First-principles data

Experimentally, unstrained Ag (Fm-3m) has a volume of 17.06 Å³/atom (diffraction). At the EAM (force field) level, fcc Ag ((001) biaxial strain, ε = -1%) shows an average volume per atom of 17.0 A^3/atom.
According to PBEsol, ordered AlP0.5Sb0.5 (P-4m2, #115) has a wavenumber of the lowest-lying optical phonon at the Brillouin zone centre (negative if imaginary) of 90.38 1/cm, an average lattice thermal conductivity at room temperature of 32.30 W/m-K, a basal-plane (⊥ c) lattice thermal conductivity at room temperature of 36.30 W/m-K, a c-axis lattice thermal conductivity at room temperature of 24.30 W/m-K and a directionally averaged lattice thermal conductivity at room temperature without isotope scattering of 33.08 W/m-K.
According to HSE06, Rb2SrGe4 (R3m, #160) has a calculated lowest direct bandgap of 1.66 eV, a ρ_calc of 4.04 g/cm^3 and an E_hull (compound itself excluded from the hull) of 56 meV atom⁻¹.
According to r2SCAN, NaBeAs (P213, #198) has an E_form of -0.38 eV atom⁻¹.
According to PBEsol, Cs2PoSeS (Imm2, #44) has a ρ_calc of 5.51 g/cm^3.
In experiments on GeS (Pnma), the volume is 20.48 Å³/atom (diffraction). At the r²SCAN+D4 level, GeS (P63mc, #186) shows an average volume per atom of 21.4 A^3/atom.
According to r2SCAN, Cs3CuGe4 (Pmmn, #59) has a magnetization M of 0.00 μ_B/atom.
According to r²SCAN+rVV10, Th2HfTe7 (P21/m, #11) has an E_hull (compound itself excluded from the hull) of 54 meV atom⁻¹.
At the PBEsol level, LuRu2Si2 (I4/mmm, #139) shows an ω_log of 17.9 meV and a product λ⟨ω²⟩ of EPC constant and mean square phonon frequency of 198 meV².
At the r²SCAN+rVV10 level, Sr3In2Ge (Cmcm, #63) shows an average volume per atom of 33.1 A^3/atom.
According to r2SCAN, ScMgGe (P-62m, #189) has a magnetization M of 0.32 μ_B/atom.
At the PBEsol level, CdMg2Bi2 (P-3m1, #164) shows a ρ_calc of 6.824 g/cm^3, an average nearest-neighbor distance ⟨dNN⟩ of 2.982 Å, a lattice constant a of 4.680 Å, a lattice parameter c of 7.428 Å and a mean bond length between the Cd site and its 6 nearest neighbours of 3.156 Å.
According to r²SCAN+rVV10, C7P2O3 (P3, #143) has a ρ_calc of 1.88 g/cm^3, an E_hull (compound itself excluded from the hull) of 110 meV atom⁻¹, an E_coh of 6.45 eV atom⁻¹ and an electronic density of states at the Fermi level N(EF) of 0.01 per eV per atom.
At the PBEsol level, BAl2PAs2 (P3m1, #156) shows a calculated direct gap Eg,dir of 0.596 eV.
According to r2SCAN, TiTaMoAl (P4mm, #99) has a resistivity ρ at 300 K of 35.8 μΩ·cm.
Experimentally, LiNbO3 (R3c) has a Poisson's ratio of 0.25, a longitudinal speed of sound of 6.6 km/s (single crystal) and a Debye temperature of 583 K (4 to 10 K, calorimetric, niobium-rich crystal, heat capacity). Experimentally, LiNbO3 (trigonal, R3c) has a transverse speed of sound of 3.777 km/s (single crystal, 293 K, Hill average of single-crystal constants, adiabatic, resonance). According to PBEsol, ilmenite LiNbO3 has a c44 of 21.68 GPa, a Hill-averaged Poisson ratio of 0.304, an isotropic aggregate VP of 5.644 km s⁻¹, a polycrystalline transverse sound velocity of 2.994 km s⁻¹ and a ΘD (elastic) of 447.6 K.
At the PET-MAD-S 1.6+D3(BJ) (machine-learned potential) level, a two-dimensional crystal of ordered In0.5Ga0.5S0.5Se0.5 (P3m1, #156) (thickness 1 layer) shows a cleavage energy of 0.38 J/m².
At the r²SCAN+rVV10 level, Na2AgAsCl6 (R3, #146) (remark: without LO-TO splitting) shows a highest-frequency Γ mode without LO–TO splitting of 266 1/cm.
According to r²SCAN+rVV10, CsSrPS4 (Pnma, #62) has a ρ_calc of 3.24 g/cm^3, an E_hull (compound itself excluded from the hull) of -51 meV atom⁻¹ and an E_coh of 4.07 eV atom⁻¹.
According to r²SCANh, LuNbO4 (P2/c, #13) has an E_form of -3.44 eV atom⁻¹.
According to r2SCAN, YZrO2N (R3m, #160) has an average volume per atom of 14.1 A^3/atom.
According to PBE+SOC, BeTe (F-43m, #216) ([111] axis strained uniaxially by +1%) has an electron effective mass of 0.36 m_e.
According to r²SCAN+rVV10, Cs2RuI6 (I4/mmm, #139) has a magnetization M of 0.00 μ_B/atom.
At the r²SCAN+rVV10 level, Mn2PtTe3I2 (P-3m1, #164) shows an average volume per atom of 28.2 A^3/atom.
When YAg (Pm-3m) is measured, a = 3.619 Å (300 K). At the PBEsol level, YAg (Pm-3m, #221) shows a ρ_calc of 7.103 g/cm^3, an average nearest-neighbor distance ⟨dNN⟩ of 3.103 Å, a lattice constant a of 3.583 Å and a mean bond length between the Ag site and its 8 nearest neighbours of 3.103 Å.
At the r2SCAN level, KAsH2 (Cm, #8) shows a ρ_calc of 2.24 g/cm^3 and an E_coh of 2.39 eV atom⁻¹.
According to r²SCAN+U, SrMnGeO5 (C2/c, #15) has a calculated lowest direct bandgap of 1.72 eV.
As measured, ErTaO4 (P2/c) has a volume of 12.17 Å³/atom (diffraction). According to SevenNet-l3i5 (machine-learned potential), ErTaO4 (I-4m2) has an average volume per atom of 14.8 A^3/atom.
In the lab, PdBi (α, monoclinic P2_1, P21) shows a Debye temperature of 168.6 K (single crystal, resistivity, parallel-resistor model fit, 50-310 K). According to PBEsol, PdBi (P63/mmc, #194) has a ΘD (elastic) of 177.8 K.
At the r²SCAN+rVV10 level, Ca2SnI6 (R-3, #148) shows an E_form of -1.41 eV atom⁻¹.
According to HSE06@PBE, ordered CdS0.5Se0.5 (P-4m2, #115) ([001] axis strained uniaxially by -1%) has a calculated direct gap Eg,dir of 1.654 eV.
According to r2SCAN, PbS2 (P42/mnm, #136) (remark: doubtful) has an E_form of 0.05 eV atom⁻¹.